Calculated properties

tetragonal CHN (I4mm) (at 2 GPa) was studied in HSE06+BSE, where its binding energy of the first direct exciton equals 3.567 eV, its lowest bright exciton energy equals 5.590 eV and its n(589 nm) with excitonic effects equals 1.709.
Within r²SCAN, orthorhombic Sc<sub>2</sub>ZrFeCu<sub>2</sub>Al<sub>3</sub> (Amm2, No. 38) is found to have a DOS(E<sub>F</sub>) of 0.66 per eV per atom.
monoclinic Y<sub>5</sub>Pt<sub>2</sub>O<sub>12</sub> (C2/m, No. 12) was studied in r²SCAN, where its stiffness coefficient c<sub>46</sub> equals 3.1 GPa.
Within r²SCAN, cubic HfTaRe<sub>2</sub> (Fm-3m, No. 225) (partner: sapphire(0001), face: (0 0 1)) is found to have a r2SCAN work of adhesion W<sub>ad</sub> to α-Al₂O₃(0001) of 1.62 J/m2.
Within r²SCAN, ScRu3Ga4 (Pmma) is found to have a spectral reflectance R(λ) at 450 nm of 46 %, a spectral reflectance R(λ) at 550 nm of 53 %, a spectral reflectance R(λ) at 633 nm of 53 % and a spectral reflectance R(λ) at 650 nm of 53 %.
monoclinic Ta<sub>2</sub>PdS<sub>6</sub>(2 0 -1) surface (C2/m, No. 12) (terminated by S over 2 S) was studied in r2SCAN+rVV10, where its energy per unit area to cleave the crystal equals 24.1 meV/Å^2 and its mean in-plane tensile surface stress equals 0.2 N/m.
Within r²SCAN, orthorhombic La<sub>3</sub>AuGe<sub>2</sub> (Pnma, No. 62) is found to have an electronic density of states N(E<sub>F</sub>) with SO coupling of 0.50 per eV per atom.
tetragonal Ag<sub>3</sub>AuIn<sub>2</sub>Ga<sub>2</sub>Te<sub>8</sub> (P-4, No. 81) (temperature: 300) was studied in r2SCAN+rVV10, where its lattice thermal conductivity κ<sub>L</sub> in the c direction at 300 K from the phonon BTE with the r2SCAN functional equals 0.42 W/m-K.
Within r²SCAN, orthorhombic Zr<sub>2</sub>TaRu<sub>3</sub> (Cmmm, No. 65) is found to have a mean atomic volume of 16.7 Å³ per atom.
In the lab, unstrained ZnS (zincblende, F-43m) shows a band gap of 3.54 eV (300 K, direct). Within WC, zincblende zinc sulphide (-1% biaxial strain in the (111) plane) is found to have a theoretical E<sub>g</sub> (direct) of 2.007 eV.
Within r²SCAN, monoclinic CsCu<sub>2</sub>F<sub>7</sub> (C2/c, No. 15) is found to have an E<sub>hull</sub> of 66 meV/atom, an atomization energy per atom of 3.38 eV atom⁻¹ and a mass density of 4.23 g/cm^3.
Within HSE06, F<sub>S</sub> in orthorhombic scandium(III) sulfide (Sc<sub>2</sub>S<sub>3</sub>) (Fddd, No. 70) (site 16e at 0.37 0.12 0.12) (remark: further charges may be stable) is found to have a donor level (+1/0) above E<sub>v</sub> of 1.97 eV and a donor level (+1/0) below E<sub>c</sub> of 0.02 eV.
Within r²SCAN, monoclinic CaY<sub>2</sub>ScSe<sub>4</sub> (P2/m, No. 10) is found to have an interband part of Im ε(ω) at a photon energy of 3 eV of 1.0 and an interband part of Im ε(ω) at a photon energy of 5 eV of 6.9.
Within r2SCAN+U, monoclinic MnFeSi<sub>2</sub>O<sub>6</sub> (C2/c, No. 15) is found to have a stiffness coefficient c<sub>44</sub> of 64.6 GPa, a stiffness coefficient c<sub>55</sub> of 34.3 GPa, a stiffness coefficient c<sub>66</sub> of 54.7 GPa, a stiffness coefficient c<sub>15</sub> of 27.0 GPa, a stiffness coefficient c<sub>25</sub> of 24.2 GPa and a stiffness coefficient c<sub>35</sub> of 39.1 GPa.
Within r2SCAN + spin-orbit coupling, hole-type charge carriers in cubic antiperovskite Ca<sub>3</sub>GeO (Pm-3m, No. 221) (remark: The undoped crystal's own electrons and holes change the coefficient by 10 μV/K or more up to 10¹⁹ per cm³ at 600 K and up to 10¹⁹ at 900 K, and the second set's often at heavier doping and lower temperature too. Those values hang on the gap, and on giving electrons and holes the same relaxation time. r2SCAN usually makes a gap too narrow. HSE06 gives these bands a gap of 0.44 eV) is found to have a 900 K Seebeck coefficient when doped to 1e+18 carriers per cubic centimeter of 51 μV K⁻¹, a 900 K Seebeck coefficient when doped to 1e+19 carriers per cubic centimeter of 159 μV K⁻¹ and a 900 K Seebeck coefficient when doped to 1e+20 carriers per cubic centimeter of 154 μV K⁻¹.
Within r²SCAN, hexagonal Mg<sub>3</sub>Ni<sub>2</sub>Ir<sub>3</sub>B (P-62m, No. 189) is found to have an electronic density of states N(E<sub>F</sub>) with SO coupling of 0.61 per eV per atom and a spin-orbit-corrected cohesive energy E<sub>coh</sub> of 4.69 eV atom⁻¹.
Within PET-MAD-S 1.6 (machine-learned potential), tetragonal AuGaSe<sub>2</sub> (I-42d, No. 122) (on the lattice of AgGaSe2) is found to have a lowest optical phonon frequency at Γ (imaginary shown as negative) of -34.82 cm⁻¹.
Within r²SCAN, monoclinic Rb<sub>2</sub>Ga<sub>2</sub>O(BO<sub>3</sub>)<sub>2</sub> (P2<sub>1</sub>/c, No. 14) is found to have an electron effective mass for density of states calculations of 0.49 mₑ, a N<sub>c</sub> at 300 K of 8.6e+18 per cm³, a splitting between the lowest and second-lowest conduction bands of 1.07 eV, an effective mass of holes of 20 mₑ, a hole DOS effective mass of 9.6 mₑ and a VB effective density of states at 300 K of 7.5e+20 per cm³.
Within r²SCAN, monoclinic Pd<sub>4</sub>PtCu (P2/m, No. 10) is found to have an unscreened plasma frequency of 5.32 eV, a r.m.s. Fermi speed of 3.66 ×10⁵ m/s, a resistivity–mean free path product (ρλ) of 7.84 ×10⁻¹⁶ Ω m², an ω<sub>p</sub>,min of 4.29 eV, a largest principal plasma frequency of 5.87 eV and a resistivity scaling figure of merit ρλ for the best axis of 6.35 ×10⁻¹⁶ Ω m².
Within GW (G₀W₀@r2SCAN), Mn3WO6 (R-3) is found to have a theoretical band gap of 2.50 eV.
monoclinic LiSc<sub>2</sub>Br<sub>6</sub> (C2/c, No. 15) was studied in r2SCAN+rVV10, where its shortest Sc–Br distance equals 2.60 Å and its shortest Li–Br distance equals 2.68 Å.
Within r²SCAN, ZrNbB4 (Immm) is found to have an unscreened plasma frequency of 6.70 eV, a r.m.s. Fermi speed of 8.34 ×10⁵ m/s, a resistivity–mean free path product (ρλ) of 9.61 ×10⁻¹⁶ Ω m², an ω<sub>p</sub>,min of 6.24 eV, a largest principal plasma frequency of 7.12 eV and a resistivity scaling figure of merit ρλ for the best axis of 8.88 ×10⁻¹⁶ Ω m².
Within HSE06, trigonal Cd<sub>2</sub>Be<sub>4</sub>Se<sub>3</sub>Te<sub>3</sub> (P3m1, No. 156) is found to have a theoretical band gap of 1.26 eV.
monoclinic FePt<sub>3</sub>Cu (C2/c, No. 15) was studied in r²SCAN, where its μ_0M_s equals 0.67 T and its spin polarisation at the Fermi level equals -39 %.
Within PBEsol, Ba4AsCl5 (Immm) is found to have an ε<sub>∞</sub> (isotropic average) of 3.957 and an orientationally averaged refractive index in the long-wavelength limit of 1.989.
Within r²SCAN, tetragonal Pd<sub>3</sub>Al<sub>2</sub> (I4/mmm, No. 139) is found to have a mean atomic volume of 14.3 Å³ per atom.
Within r²SCAN, Ba3SrCa2W2O12 (P1) is found to have a high-frequency dielectric constant of 4.13, an ionic permittivity of 21.1, a refractive index n of 2.03, a birefringence of 0.008, a normal-incidence reflectance below the band gap of 0.116 and a clamped-ion polarisability of 35.6 Å³ per formula unit.
rhombohedral La<sub>3</sub>DyO<sub>6</sub> (R-3, No. 148) was studied in r²SCAN (remark: 4f levels left out), where its E<sub>hull</sub> equals 6 meV/atom and its mass density equals 6.41 g/cm^3.
As measured, unstrained GaTe (C2/m) has a volume of 29.94 Å³/atom (diffraction). rhombohedral gallium telluride (GaTe) (R-3m, No. 166) (+1.5% uniaxial strain along [11-20]) was studied in rVV10, where its mean atomic volume equals 31.9 Å³ per atom.
Within HSE06+D3, trigonal sulfur (S) (P3<sub>2</sub>21, No. 154) (+4.5% biaxial strain in the (11-20) plane) (remark: doubtful) is found to have an effective mass of electrons of 0.76 mₑ.
Within r²SCAN, ZnNi2O4 (I41/a) is found to have a shortest Ni–O distance of 1.88 Å and a shortest Zn–O distance of 1.95 Å.
monoclinic Rb<sub>3</sub>Dy<sub>2</sub>TmS<sub>6</sub> (C2/m, No. 12) was studied in r2SCAN+rVV10, where its effective mass of electrons equals 0.53 mₑ.